First-principles data

Mo₂SeS₃ (Pm, No. 6), atomically thin sheet, 2 layers
functional: GW (G₀W₀@PBEsol)
calculated energy band gap: 1.81 eV
observed: Mo2SeS3 (alloy, P63/mmc): optical gap = 1.79 eV (1 layer, photoluminescence)

YBiO3 (P4/nmm)
functional: G0W0 with spin-orbit coupling
calculated energy band gap: 1.50 eV
observed: YBiO3 (defective fluorite-type cubic, Fm-3m): smallest direct gap = 3.6 eV (film, spectroscopic ellipsometry and optical transmission)